DFT results

Compound	Symmetry	System	Functional	Remark	Result	experimental value
UB$_4$O$_8$	C2/c	-	r2SCAN+U and HSE06	-	electronic dielectric constant 3.64; ε$_{ionic}$ 8.78; refr. index 1.91; Δn 0.071; sub-gap reflectivity R 0.097; high-frequency polarizability α$_∞$ 12.4 Å³ per formula unit	-
K$_3$NaOsO$_6$	R-3c	-	r2SCAN meta-GGA	-	energy offset between the first and second valence bands 0.00 eV	-
YCuSnSeS$_2$	Cmcm	holes in the valence band	r2SCAN+SOC	The undoped crystal's own electrons and holes change the coefficient by 10 μV/K or more up to 10¹⁸ per cm³ at 900 K, and the second set's often at heavier doping and lower temperature too. Those values hang on the gap, and on giving electrons and holes the same relaxation time. r2SCAN usually makes a gap too narrow	Seebeck coefficient at 600 K and a carrier concentration of 1e+18 cm⁻³ 708 uV/K; Seebeck coefficient at 600 K and a carrier concentration of 1e+19 cm⁻³ 510 uV/K; Seebeck coefficient at 600 K and a carrier concentration of 1e+20 cm⁻³ 312 uV/K; Seebeck coefficient at 600 K and a carrier concentration of 1e+21 cm⁻³ 118 uV/K	-
Ca$_2$Hg	Pnma	-	r2SCAN meta-GGA	-	C$_{11}$ 36.1 GPa; C$_{12}$ 26.5 GPa; C$_{13}$ 20.2 GPa; C$_{22}$ 40.8 GPa; C$_{23}$ 28.5 GPa; C$_{33}$ 54.2 GPa	-
AlP(100) (F-43m) covered by Cu$_2$ZnSiTe$_4$(001) (I-42m)	-	-	r2SCAN+rVV10	-	ideal work of separation 0.658 J/m²; shortest nearest-neighbor distance across the interface 2.24 angstrom; dipole potential step across the interface -0.398 eV	-
Ag$_6$SnSb	P4/mmm	neutral Sb vacancy, 32-atom cell	r2SCAN meta-GGA	-	DOS near E$_F$ (about ±0.4 eV) 0.283 states/eV per atom	-
KEuAsSe$_3$	P2$_1$/c	-	the free ion's multiplets	-	300 K effective moment of the f-block ion in the free-ion limit 7.9 μB	-
C9H10N2S	P-1	-	r2SCAN+rVV10 shifted to the HSE06 gap	-	589 nm refractive index along an indicatrix axis inclined at 9° to b 1.63; refractive index n at 28° from [100] (λ = 589 nm) 1.95; index of refraction at 589 nm for light polarized 27° from the c-axis 2.14	-
CaIrAsO6	P-31c	-	r2SCAN shifted to the HSE06 gap	-	ordinary index n$_o$ at 589 nm (E ⊥ c) 0.73; refractive index for 589 nm light polarised parallel to the c-axis 2.48	-
Ba2Cu3P	Pmm2	-	DFT (PBEsol)	-	lowest zone-center optical phonon frequency (negative if imaginary) 68.67 cm⁻¹; total EPC strength λ 0.300; electron MFP at 300 K 7.158 nm	-
PtAl$_4$Ge	P4/mmm	-	r2SCAN meta-GGA	-	average interband contribution to Im(ε) in the 800–2500 nm range 22	-
K3MnZr2Te6	C2/m	-	r2SCAN+rVV10 shifted to the HSE06 gap	-	n(0) 3.05; electronic dielectric constant 9.28; real part of the complex refractive index at 589 nm 2.80; long-wavelength birefringence 0.665; 589 nm birefringence 1.110; direct-transition absorption onset at α = 1 × 10⁴ cm⁻¹ 0.77 eV	-
MgMn$_2$Se$_2$Te	Imm2	-	PET-OMat-S (machine-learned potential)	not the ground state	lowest zone-center optical phonon frequency (negative if imaginary) 50.48 cm⁻¹	-
FeGaV$_3$Se$_8$	R3m	-	r2SCAN meta-GGA	-	minimum iron–selenium bond distance d$_{min}$ 2.40 angstrom; minimum gallium–selenium bond distance d$_{min}$ 2.41 angstrom; minimum vanadium–selenium bond distance d$_{min}$ 2.44 angstrom	-
ordered Rb$_{0.5}$Na$_{0.5}$AsO$_3$	C2/c	-	r2SCAN meta-GGA	-	Na quadrupolar coupling magnitude 6.22 MHz; highest pure quadrupole resonance frequency of sodium 3.14 MHz; EFG tensor eigenvalue V$_{zz}$ for As -20.3 ×10²¹ V/m²; EFG asymmetry parameter η at the As site 0.51; As quadrupolar coupling magnitude 153 MHz; highest pure quadrupole resonance frequency of arsenic 79.8 MHz	-
ordered CaZr$_{0.5}$Ti$_{0.5}$O$_3$	C2/m	-	rigid-ion Morse (force field)	-	lowest zone-center optical phonon frequency (negative if imaginary) 102.3 cm⁻¹	-
NbSe$_2$(0001) (P6$_3$/mmc)/RbSmS$_2$(10-14) (R-3m) Schottky contact	-	-	r2SCAN+rVV10 with HSE06 band edges	this method failed a lab check: a barrier's change between two metals on one substrate; 4f levels left out	barrier height Φ$_{Bn}$ 2.64 eV; barrier height Φ$_{Bp}$ 0.45 eV	-
Gd(OH)$_2$Cl	Pnma	-	r2SCAN+rVV10	-	EFG tensor eigenvalue V$_{zz}$ for Gd 16.8 ×10²¹ V/m²; EFG asymmetry parameter η at the Gd site 0.03; Gd quadrupolar coupling magnitude 517 MHz; highest pure quadrupole resonance frequency of gadolinium 259 MHz; EFG tensor eigenvalue V$_{zz}$ for Cl -4.52 ×10²¹ V/m²; EFG asymmetry parameter η at the Cl site 0.51	-
spinel ZnGa2O4	Fd-3m	-	r2SCAN meta-GGA	-	static dielectric constant κ 10.5	static permittivity 9.8 (spinel, at 9 GHz, depends on ceramic density)
Cs2CoS2	Ibam	-	r2SCAN+rVV10	-	high-frequency edge of the phonon DOS 316 cm⁻¹; maximum longitudinal phonon frequency at the Gamma point 316 cm⁻¹; average phonon wavenumber 137 cm⁻¹; Debye temp. (from avg. phonon frequency) 264 K; widest phononic band gap 80 cm⁻¹; vibrational energy at 0 K 25.6 meV per atom	-
NbIrGe	P-6m2	-	MACE-MPA-0 (machine-learned potential)	-	lowest zone-center optical phonon frequency (negative if imaginary) 99.26 cm⁻¹	-
Li$_6$NI$_2$F	Pmmn	-	r2SCAN meta-GGA	-	E$_{hull}$ 78 meV per atom; cohesive energy per atom 3.07 eV/atom; ρ$_{calc}$ 3.11 g/cc; ΔH$_f$ (incl. SOC) -1.303 eV/atom	-
PbLaPaO$_2$	I4mm	-	r2SCAN meta-GGA	-	mean net atomic charge of Pb from Bader analysis -1.38 e; mean net atomic charge of La from Bader analysis 1.82 e; mean net atomic charge of Pa from Bader analysis 2.25 e; mean net atomic charge of O from Bader analysis -1.34 e	-
Co2HfGa	P4/mmm	-	r2SCAN meta-GGA	-	electronic density of states N(E$_F$) with SO coupling 0.28 per eV per atom	-
Fe$_3$Co	P4/mmm	-	r2SCAN meta-GGA	-	magnetic moment 2.44 μB/atom	Fe0.75Co0.25 (alloy, Im-3m): saturation moment per atom 2.45 μB (magnetization)
half-Heusler TaFeSb	-	-	r2SCAN+SOC	The undoped crystal's own electrons and holes change the coefficient by 10 μV/K or more up to 10¹⁸ per cm³ at 900 K, and the second set's often at heavier doping and lower temperature too. Those values hang on the gap, and on giving electrons and holes the same relaxation time. HSE06 gives these bands a gap of 1.57 eV	S (undoped, 600 K) -351 uV/K; S (undoped, 900 K) -168 uV/K	-
YFe$_4$Ge$_2$	Pnnm	-	r2SCAN meta-GGA	-	largest local moment 2.71 μB; J$_s$ 1.08 T; unsigned degree of spin polarisation at E$_F$ 13 %; energy by which FM order is favored over the best competing order 17 meV per magnetic atom	ordered moment 0.63 μB (polycrystal, for Fe, 1.5 K, neutron powder diffraction)
Rb$_4$ThO$_4$	C2/m	at 300 K	r2SCAN meta-GGA	-	median phonon mean free path for heat conduction 20 nm; κ-weighted median phonon speed 1.8 km/s; thermal-conductivity-weighted median phonon lifetime 11 ps	-
CoIn$_4$	Im-3m	-	r2SCAN meta-GGA	-	Co magnetic moment 1.29 μB	-
orthorhombic yttrium fluoride	-	interstitial O (O$_{i}$) diffusion, -2 charge state	RPA+ on r2SCAN's orbitals	this method missed its lab check	(1 0 0) in-plane migration barrier 1.02 eV	-
CaMn$_6$Ge$_6$	Immm	-	r2SCAN meta-GGA	-	E$_{form}$ -0.22 eV/atom	-
BiInSe$_3$	R3m	Bi vacancy	r2SCAN+rVV10 with HSE06 band edges	-	(3-/1+) level relative to the valence band maximum 0.40 eV; (3-/1+) level's depth below the conduction band minimum 0.82 eV	-